Crystal	Space group	System	Functional	Result	experimental value
GaIr2Lu	Cmcm, No. 63	-	r2SCAN	shear modulus 54 GPa; Young's modulus 146 GPa	-
SnSrBaS4	Ama2, No. 40	-	PBE	density 3.79 g/cm³; energy above competing phases 9 meV/atom; cohesive energy 4.14 eV/atom	-
TiPbLa2O6	P4/mmm, No. 123	-	MACE-MPA-0 (machine-learned potential)	volume 14.7 Å³ per atom	-
GaMoB	Cmcm, No. 63	-	r2SCAN	density 8.42 g/cm³; energy above competing phases 43 meV/atom; cohesive energy 5.20 eV/atom; states at Fermi level 0.23 per eV per atom	-
Sr2TiReO6	P4/nbm	-	r2SCAN	largest atomic moment 1.12 μB; magnetisation 0.00 T; lead of parallel spins over the best other order -365 meV per magnetic atom	-
HfNbCN	P4/mmm, No. 123	-	r2SCAN	lowest optical phonon at the zone centre (negative if imaginary) 171.6 cm⁻¹	-
delafossite AgInO2	R-3m	+3% biaxial strain in the (0001) plane	PBEsol	volume 15.2 Å³ per atom	unstrained AgInO2 (R-3m): volume = 14.63 Å³/atom (diffraction)
Cu2InSb	P-6m2, No. 187	-	PBE	energy of formation -0.02 eV per atom	-
BaCu	P63/mmc	-	r2SCAN	density 4.66 g/cm³; cohesive energy 3.00 eV/atom; states at Fermi level 0.48 per eV per atom	-
L1₁-ordered CuPt	-	external pressure of 10 GPa	PBEsol	resistivity at 300 K 2.8 μΩ cm	-
InN	-	slab model of the (10-10) surface, thickness t ≈ 12 Å	PBEsol	electron affinity 4.98 eV	-
LiNbO3-type LiOsO3	R3c	-	r2SCAN	largest atomic moment 1.03 μB; magnetisation 0.00 T; lead of parallel spins over the best other order -229 meV per magnetic atom	-
CdF2	-	freestanding sheet, parallel-stacked bilayer, F on top of F	PBE+D3(BJ)	lattice constant a 3.541 Å; mean distance to the nearest neighbour 2.279 Å; height between the outermost atoms 7.067 Å; spacing of the two layers' centres 5.048 Å	-
Bi2KCl7	Cmmm, No. 65	-	r2SCAN+rVV10	density 3.73 g/cm³; energy above competing phases 70 meV/atom; cohesive energy 2.90 eV/atom	-
ordered Hf0.6Zr0.4S2	C2/m, No. 12	freestanding sheet, thickness 1 layer	rev-vdW-DF2	cleavage energy 0.31 J/m²	-
LaCaSi4	I-4m2, No. 119	-	r2SCAN+rVV10	density 3.81 g/cm³; energy above competing phases -2 meV/atom; cohesive energy 4.87 eV/atom; states at Fermi level 0.32 per eV per atom	-
SrLaCrTaO6	P21	-	r2SCAN	computed least direct gap 1.15 eV	-
Ti3Te	Pm-3n, No. 223	-	r2SCAN	density 6.45 g/cm³; energy above competing phases 58 meV/atom; cohesive energy 4.45 eV/atom; states at Fermi level 1.20 per eV per atom	-
MgCr2Ge2	I4/mmm	-	PBE	volume 16.6 Å³ per atom	-
1T'''-MoS2	-	-	r2SCAN, of the electrons alone, at long wavelengths	birefringence 1.310; refractive index 4.069	MoS2 (hexagonal, P63/mmc): refractive index = 4.7 (at 589 nm, single value for anisotropic crystal); MoS2 (layered, uniaxial, P63/mmc): size of the birefringence = 1.34 (at 1550 nm, optically negative, spectroscopic ellipsometry)
NaMnCrF6	P-421m	-	r2SCAN+U	computed least direct gap 1.58 eV	-
CoSr2N2	I4/mmm, No. 139	double counting: following, kelvin: 600	PBEsol+DMFT at 600 K	magnetic ions' share of the states at the poorer edge of the gap by DMFT, taken as 0 if there is no gap or a wide band sets it 61 %	-
ilmenite NiTiO3	R-3	-	r2SCAN+rVV10	density 5.17 g/cm³; energy above competing phases -13 meV/atom; cohesive energy 6.20 eV/atom	density = 5 g/cm³ (hexagonal, 298 K)
α-NaFeO2-type BiKS2	-	-	PBEsol	energy of formation -0.84 eV per atom	-